First-principles data

orthorhombic TaW3 in Cmcm, orthorhombic was studied in DFT-r2SCAN, where its highest phonon frequency ω_max equals 220 cm^-1, its mean phonon frequency equals 163 cm^-1, its equivalent Debye temperature for the first phonon frequency moment equals 312 K, its largest gap in the vibrational density of states (VDOS) equals 0 cm^-1, its zero-point energy equals 30.3 meV per atom and its specific heat at constant volume at 298 K equals 0.129 J/g·K.

Within DFT-r2SCAN, Si(001) with a Zr2Si overlayer, with segregated Ga is found to have an interfacial energy per unit area (γ_int) of 0.59 J m⁻².

Within MS-B86bl, tetragonal SrCuAs in P4/nmm, tetragonal is found to have a ΔE_f of -0.7 eV atom⁻¹.

monoclinic LiBa2AsO in P2_1/m, monoclinic was studied in r2SCAN+rVV10, where its convex hull distance ΔE_hull equals 26 meV per atom, its energy of cohesion equals 4.24 eV atom⁻¹ and its density ρ equals 5.01 g/cm3.

Within DFT-r2SCAN, tetragonal YNbPt6 in P4/mmm, tetragonal is found to have a ρλ figure of merit along the worst transport axis of 87.6 ×10⁻¹⁶ Ω m².

A neutral vacancy on the lutetium sublattice in orthorhombic Gd5Lu3O12 in I2_12_12_1, orthorhombic (site 4a at 0.53 0 0.25, Lu-rich) was studied in DFT-r2SCAN, where its formation energy of the unrelaxed defect equals 15.44 eV and its net moment change equals -1 μB.

TaTiN in P4/nmm was studied in DFT-HSE06 (remark: without LO-TO splitting), where its highest phonon wavenumber at q = 0 (without LO–TO splitting) equals 556 cm^-1.

monoclinic C2H2N6O4 in P2_1/c, monoclinic (at 2 GPa) was studied in r2SCAN+D3(BJ), where its unit cell dimension a equals 8.572 Å, its unit cell dimension b equals 7.549 Å, its unit-cell edge length c equals 9.575 Å, its density ρ equals 2.095 g/cm3, its nearest-neighbor distance averaged over all atoms equals 1.220 Å and its smallest first-neighbour distance of carbon equals 1.084 Å. Measurements on C2H2N6O4 (P21/c) find a = 9.213, b = 7.761, c = 10.18 Å (single crystal, 293 K, single-crystal X-ray diffraction, on the paper's own axes).

Within DFT-r2SCAN, triclinic Na2Cu3Ge4O12 in P-1, triclinic is found to have a specific heat at constant volume at 298 K of 0.547 J/g·K.

Mg3Mn2Ga in Fd-3m was studied in DFT-r2SCAN, where its V_zz at the Mg nucleus equals -1.02 ×10²¹ V/m², its η_Q(Mg) equals 0.50, its absolute value of the nuclear quadrupole coupling constant of magnesium equals 4.90 MHz, its highest nuclear quadrupole resonance frequency of magnesium equals 1.41 MHz, its V_zz at the Mn nucleus equals -3.42 ×10²¹ V/m² and its η_Q(Mn) equals 0.20.

hexagonal HfZnAl in P6_3/mmc, hexagonal was studied in DFT-r2SCAN, where its elastic constant C11 equals 236 GPa, its elastic constant C12 equals 58.3 GPa, its elastic constant C13 equals 80.6 GPa, its elastic constant C33 equals 197 GPa and its elastic constant C44 equals 109 GPa.

triclinic Y5Co2O12 in P1, triclinic was studied in r2SCAN+U, where its rigidity modulus equals 79.0 GPa, its modulus of elasticity in tension equals 205 GPa, its Poisson's ratio equals 0.30, its density ρ equals 5.30 g/cm3, its K equals 166 GPa and its universal anisotropy factor A_U equals 0.17.

Within DFT-r2SCAN, monoclinic Ni5O6 in C2/m, monoclinic is found to have a bulk modulus B of 171 GPa.

Within rVV10, InSiS3 in P-31m (+0.5% biaxial strain in the (0001) plane) (remark: without LO-TO splitting) is found to have a highest phonon wavenumber at q = 0 (without LO–TO splitting) of 551 cm^-1.

the rhombohedral Sc4Rh3Sn (11-20) surface in R-3m, rhombohedral was studied in RPBE, where its N adsorption energy (RPBE) equals -1.10 eV.

Within r2SCAN+rVV10, triclinic PbC4NH5S2 in P-1, triclinic is found to have a convex hull distance ΔE_hull of 156 meV per atom, an energy of cohesion of 4.49 eV atom⁻¹, a density ρ of 3.52 g/cm3 and a formation energy per atom including spin-orbit coupling of -0.118 eV atom⁻¹.

Within DFT-r2SCAN, monoclinic HfTiCo2Sb2 in Pm, monoclinic is found to have an elastic constant C46 of -0.2 GPa.

Within DFT-r2SCAN, rhombohedral MoAl5 in R-3c, rhombohedral is found to have a ΔE_f of -0.3 eV atom⁻¹.

Within DFT-r2SCAN, rhombohedral Mg2Zn3Al in R-3m, rhombohedral is found to have a rigidity modulus of 28.8 GPa, a modulus of elasticity in tension of 76.2 GPa, a Poisson's ratio of 0.32, a density ρ of 4.52 g/cm3, a K of 71.5 GPa and a universal anisotropy factor A_U of 0.28.

The 99Ru Mössbauer resonance in triclinic Co2Ru2Ir5 in P-1, triclinic was studied in DFT-r2SCAN, where its Ru Mössbauer shift δ (w.r.t. Ru metal) equals -0.08 mm/s, its nuclear quadrupole coupling constant of ruthenium equals 0.13 mm/s, its V_zz at the Ru nucleus equals 1.68 ×10²¹ V/m² and its η_Q(Ru) equals 0.04.

Mn24Fe5 in Fmm2 was studied in DFT-r2SCAN, where its elastic constant C44 equals 38.4 GPa, its elastic constant C55 equals 44.3 GPa and its elastic constant C66 equals 69.6 GPa.

the hexagonal Y5Ge3O (10-10) surface in P6_3/mcm, hexagonal (top layer Ge, then Y) was studied in DFT-r2SCAN, where its work function Φ equals 4.3 eV.

Within DFT-r2SCAN, cubic Mn2WSi in Fm-3m, cubic is found to have a Mn–Si nearest-neighbor distance of 2.49 Å and a Mn–W nearest-neighbor distance of 2.49 Å.

Within HISS, orthorhombic CaTl2Bi2 in Cmcm, orthorhombic (remark: doubtful: it relaxed to a cell whose proportions differ from the given one's by over 8%) is found to have a DOS within ~0.2 eV of E_F of 0.356 states/eV per atom and an energy relative to the P63/mmc phase of -41.61 meV per atom.